Computed values

Q: What does DFT-r2SCAN give for hexagonal HfFe3Ge2 (No. 194)?
A: The shortest Fe–Ge distance is 2.38 Å, the shortest Fe–Fe bond length is 2.49 Å and the shortest Hf–Ge distance is 2.80 Å.

Task: estimate the DFT-r2SCAN result for Ag2AlAsS4 (P1) (remark: signs depend on the cell's orientation).
Answer: piezoelectric stress coefficient e21 -0.02 C/m2, piezoelectric stress coefficient e22 0.07 C/m2, piezoelectric stress coefficient e23 0.00 C/m2, piezoelectric stress coefficient e24 0.04 C/m2, piezoelectric stress coefficient e25 0.05 C/m2 and piezoelectric stress coefficient e26 0.25 C/m2

Q: What does DFT-r2SCAN give for tetragonal ordered ScSb0.2As0.8 (No. 87)?
A: The Sc-3d N(EF) per eV per Sc atom is 0.15, the Sb-5s N(EF) per eV per Sb atom is 0.00, the Sb-5p N(EF) per eV per Sb atom is 0.11, the As-4s N(EF) per eV per As atom is 0.00 and the As-4p N(EF) per eV per As atom is 0.070.

Task: estimate the DFT-r2SCAN result for orthorhombic NdFeAl4 (No. 51) (remark: 4f moments left out).
Answer: net magnetic moment μ 0.0 μB per atom

Q: What does DFT-r2SCAN give for tetragonal YCu4Al8 (No. 139)?
A: The (1/ρ)(dρ/dT) at 300 K is 0.39 % per K, the specific electrical resistance at 77 K is 1.6 μΩ·cm, the 300 K resistivity of a 8 nm line along the most conductive of the three axes is 33 μΩ·cm, the current-weighted MFP at 300 K is 14 nm, the transport relaxation time τtr (Drude model, 300 K) is 18 fs and the electronic thermal conductivity LσT at 300 K (Wiedemann–Franz) is 54 W m-1 K-1.

Task: estimate the r2SCAN+rVV10 result for tetragonal Cu2MnAlTe4 (No. 121).
Answer: net magnetic moment μ 0.5 μB per atom

Task: estimate the DFT-r2SCAN result for RhHf2N2 (I4/mmm).
Answer: transition temperature Tc calculated with μ* set to 0.10 0.31 K and transition temperature Tc calculated with μ* set to 0.16 0.00 K

Task: estimate the DFT-HSE06 result for orthorhombic BiFe2SbO6 (No. 36).
Answer: mean altermagnetic spin-splitting energy calculated with the HSE06 hybrid functional 0.018 eV

Task: estimate the r2SCAN+rVV10 and r2SCAN result for tetragonal CuAlBr4 (No. 112) (remark: signs depend on the cell's orientation).
Answer: piezoelectric coefficient d14 5.4 pC/N and piezoelectric coefficient d36 11.7 pC/N

Q: What does r2SCAN+U give for orthorhombic LaCrO3 (No. 62)?
A: The ∂Eg/∂p is 6.7 meV/GPa, the theoretical band gap volume deformation potential is -1.23 eV, the logarithmic volume derivative of the magnetic moment is 0.25 and the bulk modulus −V(∂P/∂V) is 185 GPa.
When it is measured, the bulk modulus is 188 GPa (high-pressure neutron powder diffraction at room temperature).

Q: What does DFT-r2SCAN give for orthorhombic Y2SnGe2 (No. 65)?
A: The average QTAIM atomic volume of Y is 17.1 Å³, the average QTAIM atomic volume of Sn is 35.0 Å³ and the average QTAIM atomic volume of Ge is 24.4 Å³.

Q: What does EAM (force field) give for tetragonal Ta3Pd2 (No. 139) (+2% biaxial strain in the (001) plane)?
A: The ΔE vs. the undeformed cell is 5.229 meV atom⁻¹ and the avg. in-plane stress (+ = tension) is 2.476 GPa.

Task: estimate the r2SCAN+rVV10 result for monoclinic Zr4GeTe5 (No. 12).
Answer: R(450 nm) 32 %, R(550 nm) 39 %, R(633 nm) 41 % and R(650 nm) 42 %

Task: estimate the r2SCAN+rVV10 result for C11H18N8O3 (Pmn21).
Answer: convex hull distance ΔE_hull 86 meV atom⁻¹, E_coh per atom 4.68 eV per atom and density 1.43 g/cc

Q: What does DFT-r2SCAN give for tetragonal MoReTc2 (No. 131)?
A: The density is 13.33 g/cc, the decomposition energy (negative if stable) is 75 meV atom⁻¹, the E_coh per atom is 6.36 eV per atom and the N(EF) is 0.93 per eV per atom.

Task: estimate the DFT-r2SCAN result for rhombohedral CaZrO3 (No. 161) (at 600 K).
Answer: 3rd-order/2nd-order force ratio in percent for thermal displacements with classical statistics 21, 4ph percentage of the scattering rate of heat-carrying modes 9 and coherences' conductivity κC as a percentage of total lattice thermal conductivity 15